Li2O (dilithium oxide) (space group Fm-3m, cubic)
functional: GW (G0W0 from LDA)
calculated smallest direct gap: 8.209 eV

3C-gallium monophosphide
functional: GW (G0W0 from PBE)
calculated smallest direct gap: 2.778 eV
observed: smallest direct gap = 2.78 eV (E0 end point of the alloy series)

SrMg2Sb2 (space group P-3m1), on the lattice of SrMg2Bi2
functional: GW (G0W0 from PBE)
calculated smallest direct gap: 2.028 eV

AlBAs2 (space group P-4m2, tetragonal)
functional: HSE06@PBE
calculated smallest direct gap: 1.376 eV